Crystal, Space group, System, Theory, Remark, Result, measured
SnS2, "Pmmn, no. 59", -, HSE06+D3, -, calculated band-gap energy 0.9 eV, "SnS2 (berndtite, P-3m1): band gap 2.1 eV"
ZnO, "F-43m, no. 216", -, PBE, -, volume per atom 12 Å3/atom, "ZnO (P63mc): volume 11.90 Å³/atom (293 K, diffraction)"
In3Br2I, "P-6m2, no. 187", -, PBEsol, doubtful, ε(0) 29, -
Fe2VS4, "Pc, no. 7", -, a study of an altermagnet's splitting in HSE06 (with r2SCAN+rVV10's k-mesh correction), from a coarse k-mesh, average altermagnetic splitting ⟨ΔE⟩ from HSE06 0.036 eV, -
CoAlO3, "R3c, no. 161", -, r2SCAN, -, mass density 5.24 g/cc; formation energy with respect to competing phases 12 meV/atom; atomisation energy per atom 5.67 eV per atom, -
TiSiC2, "R3m, no. 160", under -1% of biaxial strain in the (0001) plane (on the ordered crystal's own axes), HSE06, -, calculated width of the largest electronic gap close to E_F 2.153 eV; calculated energy gap between occupied and unoccupied states 2.153 eV, -
L12 Pt3In, Pm-3m, -, vdW-DF-C09, -, volume per atom 16 Å3/atom, volume 15.86 Å³/atom (diffraction)
Y2ZrO5, "P2_1/c, no. 14", -, r2SCAN, -, mass density 5.40 g/cc; formation energy with respect to competing phases 53 meV/atom; atomisation energy per atom 7.31 eV per atom, -
ScV2GeB4, "P3m1, no. 156", -, r2SCAN, -, volume per atom 10 Å3/atom, -
RbAuTe, "P6_3/mmc, no. 194", -, PBE, -, magnetization M 0.0 μ_B/atom, -
PaSiN3, "R-3c, no. 167", -, HSE06, -, calculated minimum direct band gap 2.35 eV, -
Rb2Al2H3, C2/m, -, r2SCAN, -, mass density 2.13 g/cc; atomisation energy per atom 2.40 eV per atom, -
Nb7Sb, P4/mmm, -, PBE, -, volume per atom 19 Å3/atom, -
HfSiC2, "R3m, no. 160", +2.4% biaxial strain in the (0001) plane, r2SCAN, -, strain energy per atom 15.40 meV/atom; mean in-plane stress σ_∥ (positive = tensile) 7.536 GPa, -
NaSrAs, "P-62m, no. 189", -, r2SCAN, doubtful: it includes the strain energy of another functional's geometry, E_f -1.1 eV per atom, -
Sc3BAlN5, "Cm, no. 8", -, r2SCAN, -, lowest q = 0 optical phonon frequency ν_opt (minus sign if imaginary) -193.2 cm-1; average high-frequency dielectric constant 7.346; long-wavelength refractive index n_∞ averaged over polarisation directions 2.710, -